{"formula": "Ba2SrTeO6", "sg": "R-3", "xc": "r2SCAN", "electron effective mass [m_0]": 0.49}
{"formula": "ZrH3", "sg": "Pm-3n", "case": "at: M", "xc": "a learned potential, harmonic, on a structure that the potential relaxed and DFT didn't", "frequency of the softest zone-centre optic mode with a machine-learning interatomic potential (negative when imaginary) [cm-1]": 210, "ω_max(Γ) (MLIP, no LO-TO splitting) [cm-1]": 1383, "lowest phonon frequency at cell-doubling wavevectors from a machine-learning potential (negative if imaginary) [cm-1]": -31, "wavenumber of the largest imaginary mode from a machine-learned force field (written as negative, 0 if absent) [cm-1]": -31, "maximum phonon frequency (machine-learning potential) [cm-1]": 1383, "ω_min(M) (MLIP, negative if imaginary) [cm-1]": -31}
{"formula": "GePbC2", "sg": "P-4m2", "xc": "PET-MAD-S 1.6+D3(BJ) (machine-learned potential)", "remark": "without LO-TO splitting", "top zone-centre optical mode [cm-1]": 607}
{"formula": "MnFeO3", "sg": "C2/m", "xc": "r²SCAN+U", "maximum magnetic moment on an individual atom [μ_B]": 3.63, "saturation magnetic polarisation J_s [T]": 0.00, "energy of the lowest non-ferromagnetic order relative to the ferromagnetic state [meV per magnetic atom]": -194}
{"formula": "wurtzite BeO", "sg": "P63mc", "experimental value": "volume 6.90 Å³/atom (diffraction)", "xc": "revPBE", "volume [Å³/atom]": 7.3}
{"formula": "CsCl-type TaMo", "xc": "AM05", "mean density of states in a window of roughly ±0.2 eV centred on E_F [states/eV per atom]": 0.587}
{"formula": "Li3VO4", "sg": "I-42m", "experimental value": "Li3VO4 (Pmn21): volume 10.65 Å³/atom (diffraction)", "xc": "a learned potential, on a structure that the potential relaxed and DFT didn't", "MLIP-relaxed volume (no DFT relaxation) [Å³/atom]": 10.44, "MLIP formation energy (MLIP-relaxed structure, no DFT relaxation) [eV/atom]": -2.508, "machine-learned force field energy above the hull of competing phases (MLFF-optimised geometry, not optimised by DFT) [meV per atom]": 19}
{"formula": "RbGdRu4P4", "sg": "P4/mmm", "xc": "r2SCAN", "maximum magnetic moment on an individual atom [μ_B]": 7.04, "saturation magnetic polarisation J_s [T]": 0.00, "magnitude of the spin polarization at the Fermi level [%]": 0.0}
{"formula": "Y2Mn2O7", "sg": "Fd-3m", "xc": "PBE", "largest atomic spin magnetic moment [μ_B]": 2.484}
{"formula": "K4HF3", "sg": "Pm-3m", "xc": "PET-OMAD-S (machine-learned potential)", "Hill shear modulus [GPa]": 15.77, "isotropic Young's modulus in the Voigt–Reuss–Hill (VRH) scheme [GPa]": 39.35, "highest Γ-point phonon frequency of the simulation cell [cm-1]": 653.6, "mixing energy relative to KF and KH in the Fm-3m structure [meV per atom]": 3.317, "Hill-averaged Poisson ratio": 0.247, "polycrystalline longitudinal elastic wave velocity v_l [km/s]": 4.504}
{"formula": "AgGaGeSe4", "sg": "I-4", "xc": "at 0 K, r²SCAN", "largest linear electro-optic coefficient at constant strain [pm/V]": 6.27, "maximum n³r (clamped) [pm/V]": 119.1, "clamped (n³r/ε)_max with ε along the field [pm/V]": 12.16}
{"formula": "ZnHfF6", "sg": "P21/c", "xc": "r2SCAN", "net magnetization [μB/atom]": 0.00}
{"formula": "hcp Hf", "sg": "P63/mmc", "experimental value": "volume 22.35 Å³/atom (diffraction)", "xc": "PBE", "volume [Å³/atom]": 22.4}
{"formula": "Th3CdN", "sg": "Pm-3m", "xc": "r2SCAN", "net magnetization [μB/atom]": 0.00}
{"formula": "Al4As3Sb", "sg": "Amm2", "xc": "SevenNet-0 (machine-learned potential)", "Hill shear modulus [GPa]": 26.09, "isotropic Young's modulus in the Voigt–Reuss–Hill (VRH) scheme [GPa]": 68.40}
{"formula": "LiIn2Ge", "sg": "Fm-3m", "xc": "r2SCAN", "volume [Å³/atom]": 21.9}